{"compound": "Li2ZnSi", "space_group": "F-43m", "method": "mTASK", "CBM effective mass [m₀]": 0.45}
{"compound": "Bi2O2Se", "space_group": "I4/mmm", "system": "uniaxial strain ∥ [100]: -0.75%", "method": "PBEsol+D3(BJ)", "remark": "doubtful: the result may have an error that comes from the set-up or the analysis", "CBM effective mass [m₀]": 0.16, "experiment": "unstrained Bi2O2Se (I4/mmm): electron mass 0.13 m_e (in the basal plane, Shubnikov-de Haas oscillations)"}
{"compound": "C12H16N4NiO4S", "space_group": "C2/c", "method": "r2SCAN+rVV10", "CBM effective mass [m₀]": 11.00}
{"compound": "Sc2CuAgO4", "space_group": "C2/m", "system": "at 4.5 GPa", "method": "DFT (PBEsol)", "remark": "doubtful", "CBM effective mass [m₀]": 0.67}
{"compound": "Sm2Zn(SO4)2(TeO3)2", "space_group": "P-1", "method": "r2SCAN meta-GGA", "CBM effective mass [m₀]": 2.80}
{"compound": "K3Bi3TeS2Se3", "space_group": "Cm", "method": "optB86b-vdW", "CBM effective mass [m₀]": 0.19}
{"compound": "SrCaSn2O6", "space_group": "Amm2", "method": "r2SCAN meta-GGA", "CBM effective mass [m₀]": 0.34}
{"compound": "H3BO3", "space_group": "P32", "method": "r2SCAN+rVV10", "CBM effective mass [m₀]": 0.58}
{"compound": "LiHf2N3", "space_group": "Cmcm", "method": "r2SCAN meta-GGA", "CBM effective mass [m₀]": 0.30}
{"compound": "YUF6", "space_group": "Fm-3m", "method": "r2SCAN+U", "CBM effective mass [m₀]": 0.65}
{"compound": "NaBaYBr6", "space_group": "P-31c", "method": "r2SCAN+rVV10", "CBM effective mass [m₀]": 3.60}
{"compound": "C12H19NNiSi", "space_group": "P-1", "method": "r2SCAN+rVV10", "CBM effective mass [m₀]": 11.00}
{"compound": "Hg2SnCl2", "space_group": "R-3m", "method": "r2SCAN+rVV10", "CBM effective mass [m₀]": 0.36}
{"compound": "CsCaTiCl6", "space_group": "C2", "method": "r2SCAN+U+rVV10", "CBM effective mass [m₀]": 27.00}
{"compound": "CsAlS2", "space_group": "C2/c", "method": "r2SCAN meta-GGA", "CBM effective mass [m₀]": 0.34}
{"compound": "K3NdHo2Te6", "space_group": "C2/m", "method": "r2SCAN+rVV10", "CBM effective mass [m₀]": 0.48}